- Bi1 Cl6 Li2 Na1 (R-3, no. 148), (0001) face, against: GaAs: HSE06, with the vacuum from r2SCAN+rVV10 surface ionisation energy by HSE06 7.68 eV, surface electron affinity by HSE06 2.71 eV
- InOCl (P4/nmm), (001) surface: HSE06, with the vacuum from r2SCAN+rVV10 surface ionisation energy by HSE06 9.15 eV, surface electron affinity by HSE06 at the most stable face 7.60 eV
- YOBr (yttrium oxybromide) (P4/nmm, no. 129), (0 0 1) face: HSE06, with the vacuum from r2SCAN+rVV10 surface ionisation energy by HSE06 7.75 eV, surface electron affinity by HSE06 at the most stable face 2.15 eV
- F6 Ga1 Tl1 (R-3, no. 148), (11-26) face: HSE06, with the vacuum from r2SCAN+rVV10 surface ionisation energy by HSE06 11.17 eV, surface electron affinity by HSE06 at the most stable face 6.15 eV
- Hg1 Nb1 O3 (P-1, no. 2), (0 1 -1) face: HSE06, with the vacuum from r2SCAN+rVV10 surface ionisation energy by HSE06 8.51 eV, surface electron affinity by HSE06 at the most stable face 5.12 eV
- PbSbO3Cl (R-3), (0001) surface: HSE06, with the vacuum from r2SCAN+rVV10 surface ionisation energy by HSE06 8.24 eV, surface electron affinity by HSE06 at the most stable face 4.24 eV
- Cs2Ba2Mg3(CO3)6 (R-3), (0001) surface: HSE06, with the vacuum from r2SCAN surface ionisation energy by HSE06 3.39 eV, surface electron affinity by HSE06 -1.37 eV
- Al2 As2 Te2 Th1 (P-3m1, no. 164), (0001) face: HSE06, with the vacuum from r2SCAN+rVV10 surface ionisation energy by HSE06 5.17 eV, surface electron affinity by HSE06 at the most stable face 4.22 eV
- Al1 Ge1 Se1 (P-3m1, no. 164), (0001) face: HSE06, with the vacuum from r2SCAN+rVV10 surface ionisation energy by HSE06 4.71 eV, surface electron affinity by HSE06 3.26 eV
- At2 O1 Ta1 (C2/m, no. 12), (1 0 0) face: HSE06, with the vacuum from r2SCAN+rVV10 surface ionisation energy by HSE06 4.76 eV, surface electron affinity by HSE06 at the most stable face 3.37 eV
- chalcopyrite zinc silicon arsenide, (1 1 0) face: HSE06, with the vacuum from r2SCAN+rVV10 surface ionisation energy by HSE06 5.39 eV, surface electron affinity by HSE06 at the most stable face 3.64 eV
- Al3 P2 S2 Tl1 (I-4m2, no. 119), (0 0 1) face: HSE06, with the vacuum from r2SCAN+rVV10 surface ionisation energy by HSE06 4.36 eV, surface electron affinity by HSE06 at the most stable face 1.85 eV
- BiAsO4 (bismuth arsenate) (I41/a, no. 88), (1 0 1) face: HSE06, with the vacuum from r2SCAN+rVV10 surface ionisation energy by HSE06 7.03 eV, surface electron affinity by HSE06 2.62 eV
- zinc-blende ZnTe, (1 1 0) face: HSE06, with the vacuum from r2SCAN+rVV10 surface ionisation energy by HSE06 5.64 eV, surface electron affinity by HSE06 3.33 eV; vs experimental value: surface ionisation energy 5.75 eV ((110) face); ZnTe (zincblende, F-43m): surface electron affinity 3.53 eV (300 K)
- delafossite CuGaO2 (R-3m), (01-12) surface: HSE06, with the vacuum from r2SCAN+rVV10 surface ionisation energy by HSE06 5.79 eV, surface electron affinity by HSE06 at the most stable face 3.29 eV
- chalcopyrite zinc germanium phosphide (I-42d, no. 122), (1 1 0) face: HSE06, with the vacuum from r2SCAN+rVV10 surface ionisation energy by HSE06 5.66 eV, surface electron affinity by HSE06 at the most stable face 3.79 eV; vs experimental value: ZnGeP2 (I-42d): surface electron affinity 3.58 eV
- Cu2 Pb1 S4 Si1 (P3121, no. 152), (0001) face, against: CdTe: HSE06, with the vacuum from r2SCAN+rVV10 surface ionisation energy by HSE06 5.20 eV, surface electron affinity by HSE06 2.90 eV
- F6 Ni1 Zn1 (R-3, no. 148), (01-12) face: HSE06, with the vacuum from r2SCAN+rVV10 surface ionisation energy by HSE06 11.62 eV, surface electron affinity by HSE06 7.91 eV
- Li2PbZn3Cl12 (P2/m), (001) surface: HSE06, with the vacuum from r2SCAN+rVV10 surface ionisation energy by HSE06 8.54 eV, surface electron affinity by HSE06 6.27 eV